DFT results

r²SCAN run on monoclinic Bi14O36Se5 [C2, #5] (remark: signs depend on the cell's orientation) finished: r32 = 1.61 pm/V, r43 = 1.03 pm/V, r22 = 0.72 pm/V, r41 = 0.71 pm/V, r52 = 0.48 pm/V, r61 = -0.38 pm/V
the learned potential PET-MAD, at its own relaxed structure and not DFT's run on BaMg2 [P4/nmm] finished: volume after relaxation with a machine learning potential = 37.77 Å3/atom, MLIP formation energy (MLIP-relaxed structures) = -0.058 eV per atom, energy relative to competing phases from a machine-learning potential at its own optimized geometries = 74 meV atom⁻¹; vs measured: BaMg2 (P63/mmc): volume 34.16 Å³/atom (diffraction); BaMg2 (β): formation enthalpy -6.3 kJ/mol
r²SCAN run on orthorhombic AgPtCaSr [Amm2, #38] finished: average net Bader charge per Sr atom = 1.32 e, average net Bader charge per Ca atom = 1.38 e, average net Bader charge per Pt atom = -1.67 e, average net Bader charge per Ag atom = -1.03 e
r²SCAN run on In5AlAs2P4 [P1], +0.5% biaxial strain in the (010) plane finished: harmonic mean of the directional hole effective masses = 0.212 m_e, energy difference ΔE with respect to the unstrained lattice = 0.446 meV atom⁻¹, average in-plane stress (σ_xx + σ_yy)/2 (tensile > 0) = 0.572 GPa